First-principles data

Task: estimate the DFT (r2SCAN) result for Ca2Zn6Ge3 in P-62m, hexagonal.
Answer: computed band-gap energy 0.00 eV

Task: estimate the DFT (r2SCAN) result for YAu2Zn3 in P6/mmm, hexagonal (at the lattice parameters of YNi2Zn3).
Answer: computed band-gap energy 0.00 eV

Q: What does r2SCAN+rVV10 give for Cs2NaLiMn2Te4 in C222, orthorhombic (remark: not the ground state)?
A: The computed band-gap energy is 1.41 eV.

Q: What does DFT (r2SCAN) give for Zr2Pt2AlSb in I-42d, tetragonal?
A: The computed band-gap energy is 1.23 eV.

Q: What does hybrid DFT (HSE06) give for CsPb in I4_1/acd, tetragonal?
A: The computed band-gap energy is 0.86 eV.

Task: estimate the HISS result for In2GaAlSe4 in C2, monoclinic ((001) biaxial strain, ε = +4.5%).
Answer: computed band-gap energy 2.11 eV

Q: What does MVS give for KAgB2O4 in Cm, monoclinic?
A: The computed band-gap energy is 3.58 eV.

Task: estimate the DFT (r2SCAN) result for V4Ir5Ga in P4/mmm, tetragonal.
Answer: computed band-gap energy 0.00 eV

Task: estimate the hybrid DFT (HSE06) result for SrAl2Ga2S7 in P-1, triclinic.
Answer: computed band-gap energy 3.30 eV

Task: estimate the hybrid DFT (HSE06) result for a random alloy of AgInSe1.5S0.5 in I-42d.
Answer: computed band-gap energy 1.06 eV

Q: What does hybrid DFT (HSE06) give for CaSc2O4 in P-6?
A: The computed band-gap energy is 4.78 eV.

Task: estimate the DFT (r2SCAN) result for TaNb2MoCo8 in P3m1, trigonal.
Answer: computed band-gap energy 0.00 eV

Task: estimate the HSE06 with spin-orbit coupling result for Lu2AgCuS4 in P3m1, trigonal.
Answer: computed band-gap energy 2.63 eV

Q: What does hybrid DFT (HSE06) give for Cu2Bi2O2SSe in P4mm?
A: The computed band-gap energy is 1.31 eV.
Experiment gives BiCuOS0.5Se0.5 (alloy, P4/nmm) a band gap of 0.89 eV (infrared diffuse reflectance).

Q: What does hybrid DFT (HSE06) give for C16H24O6 in P-1, triclinic?
A: The computed band-gap energy is 4.32 eV.

Task: estimate the hybrid DFT (HSE06) result for Ca5Al6V4O24 in C2.
Answer: computed band-gap energy 4.66 eV